Calculated properties

r²SCAN gives a random substitutional alloy of Ga₀.₇₅Al₁.₂₅O₃ in R3̄c a mixing enthalpy ΔH_mix of 10.9 meV per atom, a regular-solution coefficient of the mixing energy of 0.116 eV per shared site, a density of 4.99 g/cm^3 and a (V − V_Vegard)/V_Vegard of 0.1 %.
r²SCAN gives BiIrSe in P2₁3 a stiffness matrix element C11 of 253 GPa, a stiffness matrix element C12 of 65.9 GPa and a stiffness matrix element C44 of 66.6 GPa.
r²SCAN predicts that Ni₄Cu in I4/m has a magnetisation μ0M of 0.57 T and a spin polarization P at the Fermi energy of -68 %.
r²SCAN predicts that Gd2OSeF2 in P63/m (at 300 K) has an intragranular κ_lat along the a axis (grain size 100 nm) of 1.3 W m-1 K-1, a κL along b in a single 100 nm grain of 1.3 W m-1 K-1 and an intragranular κ_lat along the c axis (grain size 100 nm) of 4.7 W m-1 K-1.
r²SCAN predicts that BiNb2O6 in C2/m has a N(EF) with SOC of 0.23 per eV per atom.
r²SCAN gives TaRuAs in Pnma an elastic shear modulus of 90.9 GPa, an E of 243 GPa, a Poisson's ratio of 0.34, a density of 13 g/cm^3, a bulk modulus of 251 GPa and a universal elastic anisotropy index of 0.31.
r²SCAN gives YPd2Al4 in Pnma an ε2 at 0.5 eV excluding the intraband (Drude) term of 59, an ε2 at 0.75 eV excluding the intraband (Drude) term of 43, an ε2 at 1 eV excluding the intraband (Drude) term of 37, an ε2 at 1.25 eV excluding the intraband (Drude) term of 28, an ε2 at 1.5 eV excluding the intraband (Drude) term of 21 and an ε2 at 2 eV excluding the intraband (Drude) term of 14.
r²SCAN gives Li₇Nb₈O₂₄ in P1 a stiffness matrix element C45 of 2.7 GPa, a stiffness matrix element C46 of 0.3 GPa and a stiffness matrix element C56 of -4.1 GPa.
r²SCAN predicts that Y₂Ni₃Si₅(010) surface in Ibam (treated as non-magnetic) has a surface formation energy of 1.53 J/m².
r²SCAN+rVV10 shifted to the HSE06 gap predicts that C₂₇H₃₄N₆RuSi₃ in R3 has an optical absorption edge at 1 μm⁻¹ (direct transitions only) of 3.76 eV, a calculated offset of the absorption onset above the band gap of 0.01 eV, an optical absorption edge at 10 μm⁻¹ (direct transitions only) of 3.79 eV, a 589 nm absorption coefficient due to k-conserving transitions of 0.00 per μm and an ideal PCE at 0.5 μm absorber thickness (direct transitions only) of 0.4 %.
r²SCAN with HSE06 band edges predicts that the C_O defect in Ba₂P₂TeO₉ in P1̄ (Wyckoff position 2i (0.47, 0.7, 0.81), at the chemical potential limit that most favours the defect) has a formation energy E_f of the defect with charge +1 for a Fermi level at the top of the valence band of 3.52 eV, a formation energy E_f of the defect with charge 0 for a Fermi level at the top of the valence band of 6.28 eV, a formation energy E_f of the defect with charge -1 for a Fermi level at the top of the valence band of 8.99 eV and a formation energy E_f of the defect with charge -2 for a Fermi level at the top of the valence band of 12.22 eV.
r²SCAN predicts that Na₂ZrGeO₅ in P2₁/c has a mean atomic volume of 13.2 A^3/atom. When it is measured, the volume is 13.09 Å³/atom (diffraction).
r²SCAN with HSE06 band edges predicts that In on Ba's site in Ba2InTaO6 in Fm-3m (in the growth that favours it most) (remark: further charges may be stable) has a formation energy E_f of the defect with charge +1 for a Fermi level at the top of the valence band of -0.51 eV, a formation energy E_f of the defect with charge 0 for a Fermi level at the top of the valence band of 1.97 eV, a formation energy E_f of the defect with charge -1 for a Fermi level at the top of the valence band of 4.38 eV, a formation energy E_f of the defect with charge -2 for a Fermi level at the top of the valence band of 9.90 eV and a formation energy E_f of the defect with charge -3 for a Fermi level at the top of the valence band of 14.77 eV.
r²SCAN predicts that CrVS3 in P21/m has a mean atomic volume of 17.4 A^3/atom.
r²SCAN with spin–orbit coupling predicts that NaPbB5O9 in P21/c has a band gap Eg including spin-orbit coupling (r2SCAN) of 4.65 eV.
r²SCAN predicts that MgTeO4 in P21/c has a stiffness matrix element C11 of 235 GPa, a stiffness matrix element C12 of 94.6 GPa, a stiffness matrix element C13 of 89.5 GPa, a stiffness matrix element C22 of 208 GPa, a stiffness matrix element C23 of 108 GPa and a stiffness matrix element C33 of 327 GPa.
r²SCAN+rVV10 predicts that rhombohedral KHoS₂(101̄4) with a trigonal SiO₂(101̄0) overlayer has a d_min (film–substrate) of 2.11 Å.
r²SCAN gives Rh₂WO₆ in P4₂/mnm a pressure coefficient of the highest-frequency mode of 4.2 cm-1/GPa, a −d ln ω_max/d ln V of 1.30, a lowest mode gamma of vibrations at 50 cm-1 or higher of -6.9 and a bulk modulus of 257 GPa.
r²SCAN+rVV10 predicts that C₁₃H₁₃N₃O₂S in P1̄ has an energy separation between the two highest valence bands of 0.05 eV.
r²SCAN predicts that Ti₂Zn₂In in Cmmm has a density of 6.85 g/cm^3, a decomposition energy ΔEd (compound minus competing phases) of 41 meV per atom, an E_coh of 3.18 eV per atom and a total DOS at the Fermi energy of 0.41 per eV per atom.
GGA-PBEsol predicts that Al₆N₂P₂SbAs in P1 has a mean atomic volume of 17.7 A^3/atom.
r²SCAN+rVV10 predicts that GaGe₂Sb(111) surface in I4̄2d has a surface formation energy of 0.90 J/m².
r²SCAN+U predicts that Ni₂ZrSnO₆ in R3 (T = 600 K) has a lattice thermal conductivity along the a axis of 5.8 W m-1 K-1, a κph ∥ b of 5.8 W m-1 K-1 and a lattice thermal conductivity along the c axis of 6.5 W m-1 K-1.
r²SCAN predicts that ScAsO₃ in R3m (T = 300 K) has a median free path of the heat carriers of 91 nm, a median vg of heat-carrying phonons of 2.9 km/s and a median relaxation time of heat-carrying phonons of 31 ps.